BiCdO$_{2}$Cl in No. 63 by DFT-HSE06 => calculated band gap 3.00 eV
Cs$_{4}$MgBi$_{2}$ in No. 166 by DFT-HSE06 => calculated band gap 0.83 eV
Sr4CoO5 in Cmcm by DFT-r2SCAN => calculated band gap 1.25 eV
vacancy-ordered double perovskite Cs$_{2}$ZrBr$_{6}$ by rev-vdW-DF2 => calculated band gap 2.67 eV [measured: Cs2ZrBr6 (Fm-3m): optical gap = 3.76 eV (nanostructure, UV-visible absorption onset)]
NiGeC in F-43m by BLYP => calculated band gap 0.00 eV
Sr$_{3}$Au$_{3}$Sb$_{4}$ in No. 220 by DFT-PBE => calculated band gap 0.00 eV
CaMgF$_{4}$ in No. 65, (010) face, slab thickness = 7.1 Å by HSE06@PBE => calculated band gap 8.18 eV
Ca2RhH7 in Fm-3m by DFT-HSE06 => calculated band gap 1.73 eV